Calculated properties

V3ZnN2 (P63/mmc); PBEsol+DMFT; maximum PM-phase persistent d-shell moment: 0.320 Bohr magnetons; largest instantaneous d-electron local moment: 1.859 Bohr magnetons; effective mass enhancement: 1.381
titanium molybdenum boride TiMoB$_3$ (Cmcm, orthorhombic); r2SCAN meta-GGA; unscreened intraband plasma energy: 4.71 eV; lowest unscreened intraband plasma energy over electric-field directions: 4.41 eV; lowest plasmon excitation energy: 23.90 eV; Q$_{LSP}$ (−ε′/ε″) at 633 nm: 0.07; solar absorptance α$_s$ (opaque): 40 %; luminous transmittance T$_{lum}$ for a 10 nm thin film: 22 %
BaSrGeS$_4$ (P2$_1$/m, monoclinic), S vacancy defect (VS), site 4f at 0.5 0.01 0.25; r2SCAN+rVV10 with HSE06 band edges (remark: further charges may be stable; By its imaginary polar vibration the perfect crystal would distort at 0 K, and these numbers are for the undistorted form); ZPL of the conduction-band-to-defect transition (initial charge state +2): 2.13 eV; lattice relaxation energy for electron capture by the +2 charge state: 1.52 eV; average phonon energy for electron capture in charge state +2: 18 meV; HR factor S, lower limit (e⁻ capture, charge state +2): 84.2; classical electron capture barrier for charge state +2: 0.06 eV
La2SnO5 (Pbam), (010) surface, 9.7 Å film; HSE06 hybrid DFT; conduction band minimum below the vacuum level: 1.5 eV
ScVPt$_2$Sn$_2$ intermetallic (Pmn2$_1$, orthorhombic); r2SCAN meta-GGA; nearest-neighbour V–Pt distance: 2.55 Å; nearest-neighbour Pt–Sn distance: 2.65 Å; nearest-neighbour Sc–Pt distance: 2.73 Å
LiOH (P4/nmm, tetragonal); HSE06+D3; V/N: 8 Å³/atom [experiment: volume = 9.08 Å³/atom (diffraction)]
Rb$_2$Fe(SO$_4$)$_2$·6H$_2$O Tutton salt; r2SCAN+U; average QTAIM atomic volume of Rb: 27.1 Å3; average QTAIM atomic volume of Fe: 9.9 Å3; average QTAIM atomic volume of H: 1.7 Å3; average QTAIM atomic volume of S: 3.6 Å3; average QTAIM atomic volume of O: 17.8 Å3
Sc$_3$Zn$_2$Al intermetallic (P4/mmm, tetragonal); r2SCAN meta-GGA; Im ε$_{inter}$ at ħω = 0.5 eV: 13; Im ε$_{inter}$ at ħω = 0.75 eV: 6.4; Im ε$_{inter}$ at ħω = 1 eV: 12; Im ε$_{inter}$ at ħω = 1.25 eV: 22; Im ε$_{inter}$ at ħω = 1.5 eV: 26; Im ε$_{inter}$ at ħω = 2 eV: 22
holmium molybdenum nitride HoMoN$_2$ (Pnma, orthorhombic); HSE06 hybrid DFT (remark: 4f levels left out); calculated energy band gap: 0.0 eV
Lu(ClO$_4$)$_3$·3H$_2$O (P-1, triclinic); r2SCAN+rVV10; hull distance: 58 meV atom⁻¹; atomisation energy per atom: 3.42 eV per atom; theoretical density: 3.19 g/cm3
Ir5Ni2Si2Ge2 (P3m1); PET-OMat-S (machine-learned potential); V/N: 14 Å³/atom
barium cadmium ruthenium oxide Ba$_2$CdRuO$_6$ (C2/m, monoclinic); HSE06 hybrid DFT; calculated energy band gap: 1.0 eV
chromium titanium oxide CrTi$_2$O$_6$ (C2/m, monoclinic); r2SCAN+U; theoretical density: 4.24 g/cm3; E$_{compound}$ − E$_{competing}$ phases: 81 meV atom⁻¹
zirconium iridium bismuth antimonide Zr$_6$IrBiSb (P-62m, hexagonal); r2SCAN meta-GGA; V/N: 22 Å³/atom
CaTl2Br4 (C2/m); SevenNet-0 (machine-learned potential); V/N: 37 Å³/atom
SrLaTa$_2$O$_3$N$_3$ (P1, triclinic); r2SCAN meta-GGA; largest electro-optic tensor element r$_{ij}$: 54.5 pm/V; maximum n³r: 1193 pm/V; max. EO figure of merit n³r/ε$_r$ (ε$_r$ parallel to the field): 15.9 pm/V
EuAcMg2 (P4/mmm); r2SCAN meta-GGA; N(E$_F$): 0.71 per eV per atom
chromium nickel sulfide CrNi$_3$S$_4$ (P-43m, cubic); r2SCAN meta-GGA; density of states N(E) averaged over approximately E$_F$ ± 0.4 eV: 0.584 states/eV per atom; spin polarisation in the vicinity of the Fermi level: -43.76 %; max. atomic spin moment m$_s$: 0.537 Bohr magnetons
SrCu9Si2 (I41/amd); r2SCAN meta-GGA; N_4d(E$_F$) of Sr in states/(eV·Sr atom): 0.54; N_3d(E$_F$) of Cu in states/(eV·Cu atom): 0.14; N_3p(E$_F$) of Si in states/(eV·Si atom): 0.70
copper nickel fluoride CuNiF$_8$ (C2, monoclinic); r2SCAN meta-GGA; theoretical density: 4.09 g/cm3; atomisation energy per atom: 2.93 eV per atom
GaAs/GaAs$_{0.5}$P$_{0.25}$Sb$_{0.25}$, coherently strained to (001)-oriented GaAs; HSE06 with spin–orbit coupling; ΔE$_c$ (GaAs$_{0.5}$P$_{0.25}$Sb$_{0.25}$ relative to GaAs): 0.128 eV; ΔE$_v$ (GaAs relative to GaAs$_{0.5}$P$_{0.25}$Sb$_{0.25}$): -0.286 eV; calculated bandgap of GaAs: 1.304 eV; calculated bandgap of GaAs$_{0.5}$P$_{0.25}$Sb$_{0.25}$: 1.146 eV
strontium copper arsenide SrCu$_4$As$_2$ (R-3m, rhombohedral); r2SCAN meta-GGA; Im ε$_{inter}$ at ħω = 3 eV: 10; Im ε$_{inter}$ at ħω = 5 eV: 7.8
scandium hafnium tantalum germanide ScHf$_4$TaGe$_4$ (P4/m, tetragonal); r2SCAN meta-GGA; C16: -5.6 GPa
amorphous Al49B39Si12 oxynitride with 35% N; r2SCAN+rVV10 (remark: a learned potential made the glass); optical relative permittivity ε$_{opt}$: 3.10; static dielectric constant: 7.56
strontium platinum silicide SrPt$_4$Si$_4$ (I4/m, tetragonal); r2SCAN meta-GGA; N(E$_F$) with SOC: 0.19 per eV per atom
iron titanium sulfide FeTi$_4$S$_8$ (C2/m, monoclinic); r2SCAN meta-GGA; ΔE$_f$: -1.4 eV per atom
scandium ruthenium germanide Sc$_6$Ru$_5$Ge (Immm, orthorhombic); r2SCAN meta-GGA; calculated energy band gap: 0.0 eV
LaSF (P6$_3$/mmc, hexagonal); r2SCAN meta-GGA; nearest-neighbour La–F distance: 2.41 Å; nearest-neighbour La–S distance: 3.10 Å
calcium rhodium germanide Ca$_2$Rh$_5$Ge$_4$ (Fmmm, orthorhombic); r2SCAN meta-GGA; optical reflectivity R at 450 nm: 43 %; optical reflectivity R at 550 nm: 51 %; optical reflectivity R at 633 nm: 56 %; optical reflectivity R at 650 nm: 57 %
strontium zinc fluoride SrZn$_2$F$_6$ (C2/m, monoclinic), -1.2% biaxial strain in the (001) plane; r2SCAN meta-GGA; static dielectric constant κ: 7
wurtz-kesterite Cu$_2$ZnSiS$_4$; r2SCAN meta-GGA; C46: 0.1 GPa
AuIn$_2$(111)–1L-MoSi$_2$N$_4$ interface; r2SCAN+rVV10; unrelaxed W$_{sep}$: 0.294 J/m2; interface distance d: 3.31 Å; WF of the contact: 4.115 eV; vacuum level (VL) shift due to the added sheet: -0.379 eV